First-principles data

Formula & Symmetry & System & Method & Volume [Å^3/atom] & expt. \\
\hline
La$_8$Sb$_3$Te$_4$S & R$\bar{3}$m & - & r2SCAN+rVV10 & 33.1 & - \\
ZnH$_8$C$_6$O$_4$ & P$\bar{1}$ & - & r2SCAN+rVV10 & 9.1 & volume 9.64 Å³/atom (120 K, diffraction) \\
TiAgBr$_6$ & P$\bar{1}$ & - & GGA-PBEsol & 30.0 & - \\
Rh$_6$BeAl$_5$ & P4/mmm & - & r²SCAN & 12.8 & - \\
BaGaAl & P$\bar{6}$m2 & - & r2SCAN+D3(BJ)-ATM & 29.6 & - \\
SmCH & C2/m & - & r²SCAN & 14.1 & - \\
Co$_2$HfSi$_2$ & I4/mmm & P = 6 GPa & LDA & 12.3 & - \\
Cs$_3$PdF$_6$ & P4/mnc & - & r²SCAN & 21.6 & - \\
α-Bi2O3 & P21/c & - & r²SCAN & 16.6 & volume 16.47 Å³/atom (diffraction) \\
Zn2Al2SiGeO8F2 & C2 & - & GGA-PBEsol & 10.2 & - \\
Pd$_3$AuIn & Cmcm & - & r²SCAN & 16.8 & - \\
CuNi$_2$AsO$_6$ & R3 & - & r2SCAN+U & 9.6 & - \\